Computed values

Within r2SCAN meta-GGA, CaMgPd (#62) is found to have a volume of 22.4 Å³/atom.
Ca₄PtBi (#15) was studied in r2SCAN meta-GGA, where its volume equals 31.8 Å³/atom.
Within DFT (PBEsol), CoPt₂Cu (#12) is found to have a volume of 13.2 Å³/atom.
PaCoAl (#189) was studied in r2SCAN meta-GGA, where its volume equals 17.1 Å³/atom.
Ru₃Sn₇ (#229) was studied in SCAN, where its volume equals 20.4 Å³/atom. As measured, it has a volume of 20.46 Å³/atom (293 K, diffraction).
Pt₂AlSi (#11) was studied in MACE-MPA-0 (machine-learned potential), where its volume equals 15.6 Å³/atom.
C₁₀H₁₀Cl₄N₂Pt (#12) (P = 2 GPa) was studied in rVV10, where its volume equals 10.7 Å³/atom. Experiment gives C10H10Cl4N2Pt (C2/m) at ambient pressure a volume of 11.74 Å³/atom (173 K, diffraction).
AgMg(CO3)2 (P-1) was studied in r2SCAN meta-GGA, where its volume equals 10.4 Å³/atom.
Within r2SCAN meta-GGA, Mg₅ZnSe (#123) is found to have a volume of 21.9 Å³/atom.
Within r2SCAN meta-GGA, CeDy2TmN4 (P2/m) is found to have a volume of 14.8 Å³/atom.
RbK3Cl4 (Pm-3m) was studied in r2SCAN+rVV10, where its volume equals 31.6 Å³/atom.
Within MS0, face-centered cubic gold is found to have a volume of 16.8 Å³/atom. In experiments on it, the volume is 16.96 Å³/atom (diffraction).
Within r2SCAN meta-GGA, strontium peroxide (SrO₂) (#62) is found to have a volume of 15.2 Å³/atom. Experimentally, SrO2 (I4/mmm) has a volume of 13.76 Å³/atom (diffraction).
Within r2SCAN meta-GGA, La5Sc4Si4 (I4/m) is found to have a volume of 26.6 Å³/atom.
ZnSO₄·4H₂O (#14) was studied in r2SCAN+rVV10, where its volume equals 8.4 Å³/atom. As measured, ZnSO4·4H2O (P21/c) has a volume of 8.79 Å³/atom (diffraction).
Sr₂Rh₅B₄ (#69) was studied in r2SCAN meta-GGA, where its volume equals 14.3 Å³/atom. In experiments on Sr2Rh5B4 (Fmmm), the volume is 14.64 Å³/atom (diffraction).